Simulation summary

zincblende boron phosphide, external pressure of 10 GPa; PBE; volume 11.3 Å³ per atom; vs experiment: BP (F-43m) at ambient pressure: volume = 11.77 Å³/atom (diffraction)
Ba1 K2 Nb2 O7 (No. 139); r2SCAN (remark: without LO-TO splitting); highest zone-center phonon 822 cm⁻¹